Simulation summary

## ZrNb2Si2 (P4/mbm, #127)
r2SCAN results
E_form: -0.79 eV atom⁻¹

## AgMnTaS4 (Imma, #74)
r2SCAN results
occupied S 3p band center relative to the Fermi level: -3.75 eV

## Zr2Ni2In (Cmmm, #65)
r2SCAN results
unscreened Drude ħω_p: 4.35 eV
lowest unscreened intraband plasma energy over electric-field directions: 2.98 eV
lowest plasmon excitation energy: 14.32 eV
total solar absorptance of an opaque surface: 43 %
visible transmittance T_vis at a film thickness of 10 nm: 22 %
spectral extent of optical hyperbolicity: 0.00 eV

## FeCoSi (Pnma, #62), +2.4% biaxial strain parallel to (010), zero out-of-plane strain
PBEsol results
net magnetization: 0.74 μB per atom

## CaTe2O5 (P21/c, #14)
a hybrid's calculation of manganese's light (HSE06 ΔSCF on r2SCAN+U's structure, scaled to measurement) results
photon energy of Mn(II) emission: 2.032 eV

## (Ba0.9Sr0.1)2CuO3 (Immm, #71), chemically disordered alloy
HSE06 results
calculated band gap: 2.56 eV

## Ba3TmRu2O9 (P63/mmc, #194)
r2SCAN results
remark: 4f levels left out
calculated direct gap E_g^dir: 0.79 eV

## Rb3YSc2Te6 (C2/m, #12)
r2SCAN+rVV10 results
calculated minimum direct band gap with spin-orbit coupling: 1.54 eV

## Hf2MoCo (P4/mmm, #123)
r2SCAN results
mean Bader basin volume V_Bader of Hf: 14.5 Å3
mean Bader basin volume V_Bader of Mo: 21.0 Å3
mean Bader basin volume V_Bader of Co: 18.1 Å3

## Sr3Au4Si4 (Immm, #71)
r2SCAN results
reflectance at a wavelength of 450 nm: 40 %
reflectance at a wavelength of 550 nm: 54 %
reflectance at a wavelength of 633 nm: 52 %
reflectance at a wavelength of 650 nm: 52 %

## Sr2YF8 (P-1, #2)
r2SCAN and HSE06 results
remark: has imaginary modes
high-frequency relative permittivity: 2.49
index of refraction (n): 1.58
birefringence δ: 0.207
sub-gap reflectivity R: 0.050
high-frequency polarizability α_∞: 12.0 Å³ per formula unit
highest infrared-active longitudinal optical mode frequency: 458 1/cm

## InAlO2 (R-3m, #166)
HSE06 results
E_form: -2.22 eV atom⁻¹

## Ti2AgSn (P4/mmm, #123), 119Sn Mössbauer spectrum
r2SCAN results
Sn Mössbauer isomer shift with respect to CaSnO3 or SnO2: 1.61 mm/s
Sn quadrupole splitting: 1.01 mm/s
Sn-site V_zz: -12.2 ×10²¹ V/m²
EFG asymmetry (Sn): 0.00

## Li3MnFeO6 (C2, #5)
r2SCAN+U results
calculated band gap: 1.56 eV

## YPt3B (P4mm, #99)
r2SCAN results
lightness in the CIE L*a*b* color space: 83
a*: 2
CIELAB yellow-blue coordinate b*: 2
chroma in the CIE L*a*b* colour space: 3

## Mg3CdO4 (Cmmm, #65)
HSE06 results
remark: or more
minimum vertical separation between the two lowest conduction bands near the CBM (HSE06): 3 eV